LiMgNaSiTe₄ [P2₁/m, No. 11] | HSE06 | heat of formation -0.62 eV/atom
DyAuPb [F-43m] | PBEsol | heat of formation -0.67 eV/atom
GeMg₆O₈ [Fm3̄m, No. 225] | PBEsol | heat of formation -2.60 eV/atom
EuO [Fm-3m] | r²SCAN0 | heat of formation -2.93 eV/atom [expt.: formation enthalpy = -607.1 kJ/mol (powder, 298 K, solution microcalorimetry in HCl)]